ThSb2 (Cu2Sb type (C38), P4/nmm, Z = 2, X-ray diffraction) by measurement -> unit cell volume 173.8 Å³, or 28.97 Å³ per atom
Mo6PbI14 (Pn-3, 84 atoms per cell, diffraction) by measurement -> unit cell volume 3004 Å³, or 35.76 Å³ per atom
MnO (rocksalt, Fm-3m, 8 atoms per cell) by measurement -> unit cell volume 85.18 Å³, or 10.65 Å³ per atom
TiO2 (rutile, P42/mnm, 6 atoms per cell) by measurement -> unit cell volume 61.88 Å³, or 10.31 Å³ per atom
AlP3N3Cl9 (Pmn21, Z = 4, 100 K, diffraction) by measurement -> unit cell volume 1513 Å³, or 23.64 Å³ per atom
ScIr3Si7 (R-3c, hexagonal axes, 66 atoms per cell, X-ray diffraction) by measurement -> unit cell volume 970.1 Å³, or 14.70 Å³ per atom
Sb2Os (Pnnm, Z = 2, diffraction) by measurement -> unit cell volume 125.7 Å³, or 20.95 Å³ per atom
GaTh2 (CuAl2 type, I4/mcm, 12 atoms per cell) by measurement -> unit cell volume 331.2 Å³, or 27.60 Å³ per atom
SrAg2Ge2 (I4/mmm, 10 atoms per cell, diffraction) by measurement -> unit cell volume 214.9 Å³, or 21.49 Å³ per atom
ErNiGe2 (Immm, Z = 8, 293 K, diffraction) by measurement -> unit cell volume 545.9 Å³, or 17.06 Å³ per atom
Na2ZnPHO5 (P21/c, Z = 4, 298 K, diffraction) by measurement -> unit cell volume 476.2 Å³, or 11.90 Å³ per atom
Mo3Pt (Pm-3n, 8 atoms per cell, diffraction) by measurement -> unit cell volume 124 Å³, or 15.50 Å³ per atom